NaSc3Bi2Te2 (space group R-3m, #166) by r²SCAN+rVV10 => heat of formation -1.13 eV per atom
double perovskite La2CoTiO6 by GGA-PBE => net magnetic moment μ 0.00 μB/atom
GaAs, doped with 10^16.1 cm⁻³ Cd, grown at 875 °C with anion share 0.5 by r²SCAN => base-10 logarithm of the hole concentration per cm³ 16.10, thermodynamic supersaturation -1.25 eV
ScRhH3 (space group Pm-3m, #221) by r²SCAN => ρ 5.74 g/cm^3, energy above the convex hull of competing phases 105 meV/atom, cohesive energy (E_coh) 3.82 eV per atom, DOS at the Fermi level 0.42 per eV per atom
HfO2: polar orthorhombic HfO2 with 2 H added, in charge state +2, structure a3070e by PBEsol => energy referenced to the starting point -0.34 eV
Eu2NBr (space group P6_3/mmc, #194), transition: Curie by the spins' linear response (PBE+U, then mean field) => T_C^MFA (linear response) 120 K, Curie-Weiss temperature from linear response 120 K
RbAg3Te2 (space group C2/m, #12) by r²SCAN => ρ 6.33 g/cm^3, energy above the convex hull of competing phases -18 meV/atom, cohesive energy (E_coh) 2.79 eV per atom
L12 LaPd3 (space group Pm-3m, #221), (001) plane strained biaxially by -2.4% by GGA-PBEsol => lowest ω_opt(Γ) (< 0 if imaginary) 97.31 cm-1, ab-plane electron-phonon resistivity at 300 K 6.962 μΩ cm, 300 K lattice-scattering resistivity along c 7.077 μΩ cm, electron-phonon coupling parameter 0.115, electronic mean free path at T = 300 K 27.58 nm
Bi2InTe3Cl3 (space group P31m) by r²SCAN+rVV10 => energy of exfoliation 14.8 meV/Å²
TlAgTe (space group P-62m, #189) by GGA-PBE => ρ 8.57 g/cm^3, energy above the convex hull of competing phases 59 meV/atom, cohesive energy (E_coh) 2.47 eV per atom, DOS at the Fermi level 0.13 per eV per atom
MgZnSe2 (space group R-3m, #166), applied [11-20]–[0001] shear of +1.12% by GGA-PBEsol (remark: without LO-TO splitting) => ω_max(Γ) 270 cm-1
strontium azide (Sr(N3)2) (space group I4_1/amd, #141) by r²SCAN => net magnetic moment μ 0.00 μB/atom
Pr2ONI (space group I-4m2, #119) by r²SCAN (remark: 4f levels left out) => calculated minimum direct band gap 1.59 eV
Cd2SeS (space group P-4m2, #115) by GGA-PBEsol => bulk modulus 57 GPa
BaGa2O4 (space group Ima2) by r²SCAN+U => ρ 5.25 g/cm^3
Cr3AsS7 (space group R3, #146) by r²SCAN => V/N 18.0 A^3/atom
orthorhombic iron disulfide, uniaxial strain ∥ [001]: +3% by PET-OMAD-S+D3(BJ) (machine-learned potential) => V/N 12.9 A^3/atom; vs measured: unstrained FeS2 (Pnnm): volume 13.61 Å³/atom (diffraction)
elpasolite Cs2NaLaI6 by HSEsol => V/N 47.4 A^3/atom
antifluorite Na2S (space group Fm-3m) by PBE+D3 => orientationally averaged effective hole mass (harmonic average) 0.988 m₀
HfPdGa (space group P-62m) by r²SCAN => ρ 11.50 g/cm^3, energy above the convex hull of competing phases 8 meV/atom, cohesive energy (E_coh) 5.18 eV per atom, DOS at the Fermi level 0.25 per eV per atom
Y2Mg4Ga2Si (space group Amm2, #38) by r²SCAN => net magnetic moment μ 0.00 μB/atom
Li4Mo5O10 (space group C2/m, #12) by r²SCAN+U => heat of formation -2.01 eV per atom
Ba2LaBiO6 (space group C2/m, #12) by HSE => calculated minimum direct band gap 3.71 eV; vs measured: optical gap 1.77 eV (monoclinic double perovskite, powder, diffuse reflectance)
TlGaBi2 (space group P4/mmm, #123), +2% (001) biaxial strain, out-of-plane dimension fixed by PET-OMAD-S (machine-learned potential) => strain energy per atom 6.888 meV/atom, mean in-plane normal stress in the tension-positive convention 1.901 GPa
LiBaAs7 (space group Ama2) by r²SCAN+rVV10 => ρ 4.47 g/cm^3, energy above the convex hull of competing phases 55 meV/atom, cohesive energy (E_coh) 3.24 eV per atom
cobalt(II) bromide (CoBr2) (space group I-42d, #122) by r²SCAN+U+rVV10 => ρ 4.24 g/cm^3, energy above the convex hull of competing phases 49 meV/atom; vs measured: CoBr2 (hexagonal, P-3m1): density 4.909 g/cm³ (298 K)
LiZnP (space group F-43m), -1.5% uniaxial strain along [001] by GGA-PBEsol (remark: without LO-TO splitting) => ω_max(Γ) 397 cm-1; vs measured: unstrained LiZnP (F-43m): highest zone-centre phonon 363 cm⁻¹ (Raman scattering)
Fe15MoO24 (space group P-3m1, #164) by r²SCAN+U => largest local moment 3.92 Bohr magnetons
CuSc2TiO6 (space group P21/c) by r²SCAN+U => ρ 4.78 g/cm^3, energy above the convex hull of competing phases 60 meV/atom
Lu2HfO5 (space group P-1, #2) by r²SCAN => net magnetic moment μ 0.00 μB/atom
Fe5B2 (space group Cmmm) by r²SCAN => heat of formation -0.19 eV per atom
half-Heusler LiCdN by GGA-PBEsol => ρ 5.914 g/cm^3, nearest-neighbor distance averaged over all atoms 2.300 Å, lattice parameter a 5.311 Å, ⟨d_NN⟩ (Cd site, 4-fold coordination) 2.300 Å